{"formula": "monoclinic Sc₂Rh₂Ga₃Al", "sg": "Cm, No. 8", "xc": "r2SCAN", "electric field gradient Vzz at Al [×10²¹ V/m²]": 1.95, "(Vxx − Vyy)/Vzz at the Al site": 0.21, "magnitude of CQ(Al) [MHz]": 6.91, "highest zero-field quadrupole resonance frequency of the Al nuclei [MHz]": 2.05}
{"formula": "Cs2MgInSb2", "sg": "Ibam", "xc": "r2SCAN+rVV10", "minimum Mg–Sb interatomic distance [Å]": 2.94, "minimum In–Sb interatomic distance [Å]": 3.06, "minimum Cs–Sb interatomic distance [Å]": 3.88}
{"formula": "tetragonal Cu₃Ag₅", "sg": "P4mm, No. 99", "xc": "r2SCAN", "volume-normalized absorption cross section of a small nanosphere in water (400–700 nm) [μm²/μm³]": 35, "volume-normalized absorption cross section of a small nanosphere in water (700–1350 nm) [μm²/μm³]": 0.63}
{"formula": "tetragonal MnPdPt₄As", "sg": "P4/mmm, No. 123", "xc": "r2SCAN", "mean atomic volume [Å³/atom]": 15.7}
{"formula": "KHgSbS3", "sg": "C2/c", "xc": "r2SCAN+rVV10", "remark": "without LO-TO splitting", "highest phonon wavenumber at q = 0 (without LO–TO splitting) [cm-1]": 376}
{"formula": "tetragonal Zr₅CuZn₄", "sg": "P4/mmm, No. 123", "xc": "r2SCAN", "D(EF) [per eV per atom]": 0.67}
{"formula": "orthorhombic Rb₂VAs₂", "sg": "Ibam, No. 72", "xc": "r2SCAN+rVV10", "c-axis hole effective mass [m₀]": 0.10}
{"formula": "cubic ZnGa₂O₄(110) with a cubic Au(100) overlayer, lattice match 4", "xc": "r2SCAN+rVV10 with HSE06 band edges", "remark": "this method failed a lab check: a barrier's change between two metals on one substrate", "n-type Schottky barrier [eV]": 1.03, "p-type Schottky barrier [eV]": 3.39}
{"formula": "melilite-type Eu₂MnSi₂O₇", "case": "300 K", "xc": "r2SCAN+U", "Λ_median of heat-carrying phonons [nm]": 18, "median speed of heat-carrying phonons [km/s]": 2.4, "median relaxation time τ of the heat carriers [ps]": 6.0}
{"formula": "AgAuF6", "sg": "R-3", "xc": "HSE06 + spin-orbit coupling", "relaxation-time-normalized electrical conductivity of the undoped crystal at 900 K [×10¹⁸ per Ω m s]": 0.0087}
{"formula": "tetragonal Fe₁₁Co₇Al₂", "sg": "P4/mmm, No. 123", "xc": "r2SCAN", "K0 [GPa]": 191}
{"formula": "monoclinic C₈H₄N₂", "sg": "P2₁/c, No. 14", "case": "P = 2 GPa", "xc": "HSE06+D3", "maximum distance from H to its first-shell neighbors [Å]": 1.080, "relative change in volume ΔV/V0 [%]": -11.60}
{"formula": "YAg3Zn", "sg": "P21/m", "xc": "r2SCAN", "ΔEf [eV per atom]": -0.23}
{"formula": "tetragonal TiFeAl₂", "sg": "P4/mmm, No. 123", "xc": "r2SCAN", "net magnetization [μB per atom]": 0.00}
{"formula": "rhombohedral SrCa₂WO₆", "sg": "R3, No. 146", "xc": "r2SCAN", "E(VB) − E(VB−1) [eV]": 0.04}
{"formula": "orthorhombic strontium thioaluminate (SrAl₂S₄)", "sg": "Fddd, No. 70", "case": "sulfur self-interstitial", "xc": "r2SCAN with HSE06 band edges", "ZPL position for electron capture by a center of charge -1 [eV]": 2.64, "E_rel (e⁻ capture at q = -1) [eV]": 0.80, "avg. phonon energy (e⁻ capture at q = -1) [meV]": 32, "lower bound on the HR factor for electron capture at charge -1": 25.5, "classical CC-diagram barrier to nonradiative electron trapping by a defect of charge -1 [eV]": 1.05, "peak emission energy Eem for electron capture at charge -1 (if radiative) [eV]": 1.84}
{"formula": "inverse perovskite Nd₃PbN", "xc": "r2SCAN+rVV10", "plasma frequency [eV]": 4.11, "root-mean-square Fermi velocity [×10⁵ m/s]": 5.25, "ρ0 × λ [×10⁻¹⁶ Ω m²]": 15.6}
{"formula": "RhSeI", "sg": "P21/m", "case": "sheet, 1 layer", "xc": "HSE06+D3", "cleavage energy [J/m2]": 0.22}
{"formula": "monoclinic ordered Zr₀.₂₅Ti₀.₇₅O₂", "sg": "Pc, No. 7", "xc": "HSE06", "calculated direct band gap [eV]": 4.20, "calculated electronic band gap Eg with SOC included [eV]": 4.20, "D_calc [g/cm3]": 4.48, "E_hull (compound itself excluded from the hull) [meV/atom]": 36}
{"formula": "trigonal Cs₃AmSb₂O₆", "sg": "P3̄m1, No. 164", "xc": "r2SCAN", "μ0M [T]": 0.25}
{"formula": "scheelite-type strontium tungstate", "case": "+0.8% axial strain in the [110] direction", "xc": "SCAN0", "calculated lowest direct band-gap energy E_dir [eV]": 7.089}
{"formula": "monoclinic Sr₃CaIr₂O₉", "sg": "P2₁/c, No. 14", "xc": "r2SCAN", "K/μ": 2.31, "longitudinal acoustic velocity [km/s]": 5.75, "transverse speed of sound [km/s]": 3.01, "Debye sound velocity vD [km/s]": 3.37, "TD [K]": 425, "amorphous limit of the lattice thermal conductivity [W/m-K]": 1.2}
{"formula": "monoclinic Ca₂Ir₂Al", "sg": "C2/c, No. 15", "xc": "r2SCAN", "R(450 nm) [%]": 44, "R(550 nm) [%]": 44, "R(633 nm) [%]": 46, "R(650 nm) [%]": 46}
{"formula": "Fe9Se4S4", "sg": "I4/mmm", "xc": "SOGGA", "remark": "doubtful", "electronic DOS in a window of about ±0.4 eV centered on the Fermi energy [states/eV per atom]": 1.031, "spin polarization near the Fermi level [%]": -56.23, "maximum local spin moment [Bohr magnetons]": 1.207}
{"formula": "tetragonal Cs₂CrCl₅", "sg": "P4/mmm, No. 123", "xc": "r2SCAN+U+rVV10", "effective electron mass in the c direction [m₀]": 0.34}
{"formula": "SrPtAl2", "sg": "R3m", "xc": "MS2", "mean atomic volume [Å³/atom]": 23.4}
{"formula": "cubic FrY₃F₁₀", "sg": "Fm3̄m, No. 225", "xc": "r2SCAN", "hull distance [meV/atom]": 0.0, "D_calc [g/cm3]": 5.59, "spin-orbit-corrected formation energy per atom [eV per atom]": -4.265}
{"formula": "tetragonal ScZr₆In", "sg": "P4/mmm, No. 123", "case": "(001)-oriented surface, ScZr-terminated, with 2 Zr beneath", "xc": "r2SCAN", "E_vac − EF [eV]": 3.48}
{"formula": "tetragonal CuSnBi₂", "sg": "I4̄2d, No. 122", "xc": "PET-OMAD-S (machine-learned potential)", "mean atomic volume [Å³/atom]": 31.9}
{"formula": "rhombohedral Mg₂ZnMoO₆", "sg": "R3, No. 146", "xc": "r2SCAN", "largest thickness-shear coupling k² [%]": 15.2, "maximum e31,f of a clamped film [C/m²]": 1.36, "maximum harvesting FOM (e31,f)²/(ε_0ε_r) [GPa]": 11.5}
{"formula": "monoclinic Fe₅O₇", "sg": "Cm, No. 8", "case": "O 1s, reference: IrO2, in space group 136", "xc": "r2SCAN", "Fermi-level-referenced binding energy (BE) [eV]": 529.32, "core-level binding energy shift [eV]": -0.68, "core-level shift excluding final-state screening [eV]": -0.90, "final-state contribution to the CLS [eV]": 0.21}
{"formula": "orthorhombic dichlorodifluoromethane (CCl₂F₂)", "sg": "Fdd2, No. 43", "lab value": "a = 10.168, b = 14.964, c = 5.1 Å (1.5 K, powder neutron diffraction, on the paper's own axes)", "xc": "HSE06+D3", "a-axis length [Å]": 10.54, "b lattice parameter [Å]": 15.43, "lattice constant c [Å]": 5.124, "D_calc [g/cm3]": 1.928, "mean nearest-neighbor separation [Å]": 1.502, "shortest Cl–neighbor distance in the first coordination shell [Å]": 1.741}